Calculated properties

r²SCAN run on YPt2Al3 in P6/mmm finished: g(EF) = 0.33 per eV per atom
r²SCAN run on La12Ni6Au in Im-3 finished: ε″ (interband, 3 eV) = 12, ε″ (interband, 5 eV) = 5.8
r²SCAN+rVV10 run on VH2 (110)/HfSiO4 (100) interface (remark: this method failed a lab check: work of separation) finished: ideal work of separation (W_sep) = 1.00 J m⁻²
r²SCAN+rVV10 with HSE06 band edges run on BaGeO3 (001)/Si (110) finished: hole barrier from the film into the substrate = -4.31 eV, electron barrier from the substrate into the film = 0.08 eV
r²SCAN+U and HSE06 run on Co3Sb4O6F6 in R3 finished: εs = 11
GGA-PBEsol run on SrGeV2O8 in P-3 finished: volume per atom = 14 A^3/atom
r²SCAN run on Li2CaNbF8 in I-4 finished: energy above the hull (EAH) = 0.0 meV per atom, E_coh per atom = 5.08 eV per atom, D_calc = 3.69 g/cm3
r²SCAN+rVV10 run on InTcI6 in C2/m finished: magnitude of the spin contribution to the technetium magnetic moment in the presence of SOC = 1.62 Bohr magnetons
r²SCAN+rVV10 run on SnTc2F8 in C2/m finished: volume per atom = 14 A^3/atom
r²SCAN run on MgCd2Zn5Te8 in P3m1 (remark: without LO-TO splitting) finished: ω_max(Γ) = 285 cm⁻¹
r²SCAN+rVV10 run on YIn2Sn in P4/mmm, (110) surface finished: surface formation energy = 0.9 J m⁻²
r²SCAN+U+rVV10 run on NiMo2O7 in Pnna finished: formation energy = -1.7 eV per atom
r²SCAN+U run on Sr2YMnO5 in Cmc21 finished: separation of the two highest valence bands in the VBM spin channel = 0.00 eV
r²SCAN+rVV10 with HSE06 band edges run on CuAl2 (110)/BiSe2 (100) (remark: this method failed a lab check: a barrier's change between two metals on one substrate) finished: p-type SBH = 0.671 eV
RPBE run on Ba3Er2P4S16 in Pbcn finished: volume per atom = 28 A^3/atom; vs expt.: volume = 24.56 Å³/atom (293 K, diffraction)
r²SCAN run on TiSn2O6 in P42/mnm, Mössbauer hyperfine parameters of 119Sn finished: Sn isomer shift δ (vs. CaSnO3 or SnO2) = 0.06 mm/s, Sn Mössbauer ΔEQ = -0.41 mm/s, electric field gradient Vzz at Sn = 4.55 ×10²¹ V/m², electric field gradient asymmetry η at the tin nucleus = 0.69
r²SCAN run on Cs3(B12H12)I in R-3m, at 300 K finished: median free path of the heat carriers = 3.6 nm, median vg of heat-carrying phonons = 1.4 km s⁻¹
r²SCAN with HSE06 band edges run on Ca2GeSiN4 in I-4, Li_Ca, site 2a at 0 0 0, in equilibrium with the phases into which the crystal would decompose (remark: further charges may be stable) finished: formation energy at the VBM for charge state +1 = 2.04 eV, formation energy at the VBM for charge state 0 = 2.00 eV, formation energy at the VBM for charge state -1 = 2.56 eV
SevenNet-0 (machine-learned potential) run on LiPbIrH6 in F-43m finished: volume per atom = 10 A^3/atom
r²SCAN run on Ag2HfF6 in P-62m, at 300 K finished: a-axis lattice thermal conductivity = 1.1 W m-1 K-1, LTC along the b-axis = 1.1 W m-1 K-1, phonon thermal conductivity parallel to c = 3.1 W m-1 K-1
r²SCAN shifted to the HSE06 gap run on Cs3LiTi7O16 in P1 finished: refractive index at 589 nm normal to the ab plane = 1.98, RI at 589 nm (vibration direction 57° from a) = 2.05, refractive index at 589 nm for light polarized at 32° to b = 2.17
r²SCAN + spin-orbit coupling run on ErPdP in Pnma (remark: The undoped crystal's own electrons and holes change the coefficient by 10 μV/K or more up to 10¹⁹ per cm³ at 300 K, up to 10²⁰ at 600 K and up to 10²⁰ at 900 K, and the second set's often at heavier doping and lower temperature too. Those values, of which some even have their sign reversed, hang on the overlap, and on giving electrons and holes the same relaxation time. r2SCAN can close a real gap. In the DFT code and without spin-orbit coupling, HSE06 gives these bands no gap) finished: intrinsic conductivity per unit relaxation time (σ/τ) at T = 300 K = 4.1 ×10¹⁸ per Ω m s, intrinsic conductivity per unit relaxation time (σ/τ) at T = 600 K = 9.4 ×10¹⁸ per Ω m s, intrinsic conductivity per unit relaxation time (σ/τ) at T = 900 K = 15 ×10¹⁸ per Ω m s
r²SCAN run on Ca2GeS3 in Immm finished: bulk/shear modulus ratio = 1.55, longitudinal acoustic velocity = 6.16 km s⁻¹, shear wave velocity = 3.63 km s⁻¹, average sound velocity = 4.02 km s⁻¹, Debye temp. = 426 K, minimum lattice thermal conductivity = 0.94 W m-1 K-1
r²SCAN+rVV10 with HSE06 band edges run on P21/c As2S3(010) on P42/mnm MnF2(100) finished: hole barrier from the film into the substrate = 0.770 eV, electron barrier from the substrate into the film = -1.34 eV